Computed values

With HSE, we obtain for hexagonal KAs4O6Br in #191 a calculated E_gap of 4.31 eV.
With r²SCAN, we obtain for monoclinic ScRh3B2 in #15 a calculated E_gap of 0.00 eV.
With HSE06@PBE, we obtain for PbGe3Te4 in Cm a calculated E_gap of 0.93 eV.
With PBE+D3(BJ), we obtain for rhombohedral InGaPAs in #160 (+2.4% biaxial strain parallel to (0001)) (remark: doubtful: the gap is so narrow that the bands may be crossed or inverted) a calculated E_gap of 0.02 eV.
Calculations on monoclinic SnPSeS2 in #7 with r2SCAN+rVV10 yield a calculated E_gap of 1.96 eV.
With HSE, we obtain for monoclinic AuSBr7 in #8 a calculated E_gap of 1.62 eV.
With HSE06@PBE, we obtain for zinc-blende Si0.5Sn0.5 a calculated E_gap of 0.96 eV.
Calculations on SrBrCl in P3m1 with HSE06+D3 yield a calculated E_gap of 5.91 eV.
Calculations on cubic BaRhP in #198 with r2SCAN+rVV10 yield a calculated E_gap of 0.00 eV.
Calculations on monoclinic AgMoO2(AsO4) in #14 with HSE yield a calculated E_gap of 3.06 eV.
Calculations on orthorhombic CsYCdSe3 in #63 with GGA-PBE yield a calculated E_gap of 2.10 eV. Experiment gives CsYCdSe3 (Cmcm) an optical gap of 2.54 eV (for light along the 11.1 Å axis, at an unstated temperature, by optical absorption, on a single crystal).
Calculations on cubic SrCl2 (-1.5% uniaxial deformation along [111]) with GW (G0W0@PBE) yield a calculated E_gap of 7.68 eV. Experimentally, unstrained SrCl2 (Fm-3m) has a band gap of 7.5 eV.